Calculated properties

4H-SiC (P63mc), V on C's site, site 2a at 0 0 0.19
functional: HSE06 hybrid DFT
300 K emission peak width (FWHM) for capture of a VBM hole by the 0 charge state: 0.39 eV

CaCo4Cu3O12 (Im-3)
functional: r²SCAN+U
calculated energy band gap: 0.00 eV

OZn (P63mc), carbon-for-oxygen substitution, on the 2b lattice site, (x, y, z) = (1/3, 2/3, 0.96)
functional: r²SCAN with HSE06 band edges
E(+/0) - E_VBM: 1.32 eV
donor ionization energy (+/0): 1.12 eV
acceptor ionization energy (0/−): 2.21 eV
E_CBM - E(0/−): 0.23 eV

CaO10P2V2 (Fdd2), at T = 300 K
functional: r²SCAN+U
frequency at 50% cumulative lattice thermal conductivity: 76 cm^-1
frequency at 90% cumulative lattice thermal conductivity: 269 cm^-1

ordered Mg0.25Cd0.75Te (P-43m), gold-for-cadmium substitution, 1/12 substitution
functional: r2SCAN meta-GGA
lattice parameter a: 6.511 Å
⟨d_NN⟩ (dopant site, 4-fold coordination): 2.742 Å
change in average atomic volume: -1.030 %

PbSe4Sr4Te (I4/m)
functional: PET-OMAD-S (machine-learned potential)
formation energy: -1.70 eV per atom

Y5Pt2As (I4/mcm)
functional: r2SCAN meta-GGA
reflectance (λ = 450 nm): 35 %
reflectance (λ = 550 nm): 45 %
reflectance (λ = 633 nm): 51 %
reflectance (λ = 650 nm): 52 %

Fr2PdPo2 (Immm)
functional: HSE06 hybrid DFT
calculated energy band gap: 0.80 eV

Co2Ni2In2BiSb (Pm), 1 + 1 superlattice
functional: PET-OMat-S (machine-learned potential)
Debye temperature derived from elastic moduli: 257.6 K

CSc5 (R-3m)
functional: r2SCAN meta-GGA
G-modulus: 37.5 GPa
tensile modulus: 95.0 GPa
Poisson's ratio: 0.27
density ρ: 3.02 g/cm³
inverse volume compressibility: 67.3 GPa
Ranganathan–Ostoja-Starzewski anisotropy index: 1.8

CoFe6Ni4Pt (Amm2)
functional: PET-OMat-S (machine-learned potential)
remark: without LO-TO splitting
highest-frequency Γ mode without LO–TO splitting: 288 cm^-1

ordered Ga0.5Al0.5F3 (R-3), silicon-for-gallium substitution, optimal growth conditions for forming the defect
functional: r²SCAN with HSE06 band edges
remark: further charges may be stable
E_form (E_F at midgap): -0.73 eV

Ca3Hf3N8W (R-3m)
functional: r2SCAN meta-GGA
stiffness matrix element C11: 399 GPa
stiffness matrix element C12: 89.5 GPa
stiffness matrix element C13: 66.7 GPa
stiffness matrix element C33: 316 GPa
stiffness matrix element C44: 100 GPa
stiffness matrix element C14: -6.6 GPa

Ge2O6Zr (P42/mnm)
functional: HSE06 hybrid DFT
calculated smallest valence-to-conduction band separation at the same k-point: 4.45 eV
calculated band-gap energy (incl. SOC): 4.45 eV

Mo9O26 (P2/c)
functional: r²SCAN+U
mean atomic volume: 14.3 Å3/atom
experiment: volume 13.86 Å³/atom (diffraction)

InLiS2 (R3m)
functional: PET-OMat-S (machine-learned potential)
min. optical phonon freq. at Γ (imag. as negative): 60.95 cm^-1
mean phonon thermal conductivity κ_ph at a temperature of 300 K: 10.34 W m⁻¹ K⁻¹
κ_L (⊥ c, 300 K): 13.84 W m⁻¹ K⁻¹
κ_L along the c axis at room temperature: 3.325 W m⁻¹ K⁻¹
orientation-averaged phonon thermal conductivity at room temperature for isotopically pure material: 10.45 W m⁻¹ K⁻¹
experiment: InLiS2 (Pna21): thermal conductivity 0.076 W/(cm K), thermal conductivity 7.6 W/(m K) (along c, 300 K)